Simulation summary

With DFT-PBEsol, we obtain for trigonal HfLi₂F₆ (P-31m, no. 162) a bulk modulus K of 60 GPa. Calculations on trigonal Ga₂SrH₂ (P-3m1, no. 164) with DFT-r2SCAN yield a bulk modulus K of 50 GPa. With DFT-r2SCAN, we obtain for Zr4AlAs (P4/mcc) a bulk modulus K of 117 GPa. In the lab, CrN (Pnma) shows a bulk modulus of 262 GPa (powder, 295 K, synchrotron XRD in a diamond-anvil cell). Calculations on CrN (F-43m) with DFT-r2SCAN yield a bulk modulus K of 222 GPa.